DFT results

* ZrSiO4 (#141): SevenNet-l3i5 (machine-learned potential) atomic volume 11.3 Å3/atom; vs experiment: volume = 10.93 Å³/atom (diffraction)
* BaTeI (#71): r2SCAN meta-GGA atomic volume 44.7 Å3/atom
* CuLi2AsS4 (#121): GGA-PBEsol atomic volume 18.9 Å3/atom
* LaCoIn5 (P4/mmm): r2SCAN meta-GGA atomic volume 23.4 Å3/atom